First-principles data

At the r2SCAN+rVV10 level, C7H20Cl3CoN4O5 (Pc) shows an energy above hull of 350 meV/atom, a cohesive energy of 3.94 eV/atom and a density of 1.93 g/cm³.
At the r2SCAN+rVV10 level, CsRbHI3 (Cmcm) shows an energy above hull of 69 meV/atom, a cohesive energy of 2.50 eV/atom, a density of 3.58 g/cm³ and a formation energy with spin-orbit coupling of -1.108 eV/atom.
At the r2SCAN+rVV10 level, Tl3SbS3 (R3m) shows an energy above hull of 0.0 meV/atom, a cohesive energy of 3.15 eV/atom, a density of 7.13 g/cm³ and a formation energy with spin-orbit coupling of -0.368 eV/atom.
At the r2SCAN meta-GGA level, Ga3YBaO7 (Cmm2) shows an energy above hull of 34 meV/atom, a cohesive energy of 5.54 eV/atom and a density of 5.27 g/cm³.
At the r2SCAN meta-GGA level, Hg2TeO5 (Pna21) shows an energy above hull of 10 meV/atom, a cohesive energy of 2.92 eV/atom, a density of 9.25 g/cm³ and a formation energy with spin-orbit coupling of -0.729 eV/atom.
At the r2SCAN+rVV10 level, C22H18CuEr2N2O18 (P-1) (remark: 4f levels left out) shows an energy above hull of 156 meV/atom, a density of 2.64 g/cm³ and a net moment without 4f moments of 1 μB per formula unit.
At the r2SCAN meta-GGA level, ReCdO4I (C2/m) shows an energy above hull of 14 meV/atom, a cohesive energy of 4.52 eV/atom, a density of 4.99 g/cm³ and a formation energy with spin-orbit coupling of -1.473 eV/atom.
At the r2SCAN+U level, clinopyroxene cobalt metagermanate (remark: One compound that might be among its lowest competing phases, Co29Ge13O56 (from the Materials Project, space group R3, with 98 atoms in its primitive cell), went uncalculated, so the energy above the hull may be too low) shows an energy above hull of 12 meV/atom.
According to r2SCAN+U, MgPuF5 (C2/c) has an energy above hull of 95 meV/atom and a density of 5.62 g/cm³.
According to r2SCAN meta-GGA, LiNb3O8 (Cmcm) has an energy above hull of 36 meV/atom, a cohesive energy of 6.46 eV/atom and a density of 3.96 g/cm³.
According to r2SCAN+rVV10, C14H14Fe2O8Se (P-1) has an energy above hull of 278 meV/atom, a cohesive energy of 4.91 eV/atom and a density of 2.01 g/cm³.
As measured, Fe6ZnBaO11 (R-3m) has a density of 5.46 g/cm³ (Y-type hexaferrite (Zn2Y), single crystal). At the r2SCAN+U level, Y-type hexaferrite Fe6ZnBaO11 shows an energy above hull of 10 meV/atom and a density of 5.43 g/cm³.
At the r2SCAN+U+rVV10 level, TiPuTlCl6 (C2/c) shows an energy above hull of 62 meV/atom, a density of 4.31 g/cm³ and a formation energy with spin-orbit coupling of -1.886 eV/atom.
At the r2SCAN+rVV10 level, Ag2RbSbSe4 (I-42m) shows an energy above hull of 34 meV/atom, a cohesive energy of 3.03 eV/atom, a density of 5.36 g/cm³ and a formation energy with spin-orbit coupling of -0.428 eV/atom.
As measured, SmNaGeO4 (Pna21) has a density of 5.13 g/cm³ (single crystal, X-ray density, X-ray diffraction). According to r2SCAN meta-GGA, SmNaGeO4 (Pnma) (remark: 4f levels left out) has an energy above hull of 0.0 meV/atom and a density of 5.07 g/cm³.
At the r2SCAN+rVV10 level, PuFeKS3 (P21/m) shows an energy above hull of 42 meV/atom, a cohesive energy of 4.60 eV/atom, a density of 4.74 g/cm³ and a formation energy with spin-orbit coupling of -1.462 eV/atom.